CuBiP2Se6 (P-31c, Z = 2, 293 K, diffraction) was studied experimentally, and its cell volume equals 491.4 Å³.

As measured, Sc5Si6Pd4 (Immm, 30 atoms per cell, 293 K, diffraction) is found to have a cell volume of 495 Å³.

As measured, SrTa4O11 (P6322, 32 atoms per cell, 295 K, diffraction) is found to have a cell volume of 417.8 Å³.

As measured, NbInTe2O8 (Pca21, Z = 4, 298 K, diffraction) is found to have a cell volume of 633.2 Å³.

As measured, MgCO3 (R-3c, hexagonal axes, Z = 6, X-ray diffraction) is found to have a cell volume of 280.7 Å³.

AlPH4O6 (P21/c, 48 atoms per cell, diffraction) was studied experimentally, and its cell volume equals 416.5 Å³.

As measured, Cu3Au (ordered cubic, Pm-3m, 4 atoms per cell) is found to have a cell volume of 52.31 Å³.

As measured, HfSiO4 (hafnon (zircon type), I41/amd, 24 atoms per cell, synthetic) is found to have a cell volume of 257.6 Å³.

PtS (cooperite, P42/mmc, Z = 2) was studied experimentally, and its cell volume equals 73.69 Å³.

As measured, Co(OH)2 (CdI2 type, P-3m1, Z = 1) is found to have a cell volume of 41.68 Å³.

FePH5C3N4O3F6 (P-1, Z = 2, 173 K, diffraction) was studied experimentally, and its cell volume equals 577.4 Å³.

AlH15N5Cl3 (Pnma, Z = 4, diffraction) was studied experimentally, and its cell volume equals 944.9 Å³.

As measured, U3Sb4 (Th3P4 type, I-43d, 28 atoms per cell, x-ray diffraction) is found to have a cell volume of 756.1 Å³.

As measured, Mg (hP2, P63/mmc, 2 atoms per cell, 298 K) is found to have a cell volume of 46.48 Å³.

V3Ir (Pm-3n, Z = 2, experimental value quoted from ICSD 104591) was studied experimentally, and its cell volume equals 109.7 Å³.

As measured, Ce2Ni21B6 (Fm-3m, Z = 4, 298 K) is found to have a cell volume of 1218 Å³.

EuCd2Sb2 (trigonal layered, CaAl2Si2 type, P-3m1, 5 atoms per cell, single crystal, 300 K, single-crystal X-ray diffraction) was studied experimentally, and its cell volume equals 148 Å³.

Zr5Pt3 (hexagonal Mn5Si3-type, P63/mcm, 16 atoms per cell, 300 K, powder XRD) was studied experimentally, and its cell volume equals 312.1 Å³.

As measured, ZnCu2GeSe4 (I-4, Z = 2, powder XRD) is found to have a cell volume of 347.1 Å³.

As measured, MoBe12 (ThMn12 type, I4/mmm, 26 atoms per cell, X-ray diffraction) is found to have a cell volume of 223.8 Å³.

CdNi3N (Pm-3m, Z = 1, powder) was studied experimentally, and its cell volume equals 57.16 Å³.

As measured, Mn3GaC (cubic antiperovskite, Pm-3m, 5 atoms per cell, powder, 291 K, crystallographic study) is found to have a cell volume of 59.14 Å³.

GaBO3 (R-3c, hexagonal axes, 30 atoms per cell, single crystal, 100 K, single-crystal X-ray diffraction) was studied experimentally, and its cell volume equals 255.9 Å³.

Dy2Si2O7 (P-1, Z = 4, 293 K, diffraction) was studied experimentally, and its cell volume equals 529.4 Å³.

As measured, BeS (zincblende, F-43m, 8 atoms per cell, 298 K) is found to have a cell volume of 116.9 Å³.

Nb3In (Pm-3n, 8 atoms per cell, experimental column of Table I) was studied experimentally, and its cell volume equals 149.1 Å³.

Al2La (C15 (Cu2Mg type), Fd-3m, Z = 8) was studied experimentally, and its cell volume equals 543.3 Å³.

As measured, CsO2 (I4/mmm, 6 atoms per cell, 290 K, time-of-flight neutron powder diffraction) is found to have a cell volume of 145.8 Å³.

H4C3N (P21/c, Z = 4, 294 K, diffraction) was studied experimentally, and its cell volume equals 305.6 Å³.

Sb2S3 (Pnma, Z = 4, diffraction) was studied experimentally, and its cell volume equals 485 Å³.

As measured, Li3PS4 (Pmn21, 16 atoms per cell, powder, synchrotron X-ray diffraction) is found to have a cell volume of 309.1 Å³.

Na4Zr2Si3O12 (rhombohedral NASICON, R-3c, hexagonal axes, 126 atoms per cell) was studied experimentally, and its cell volume equals 1627 Å³.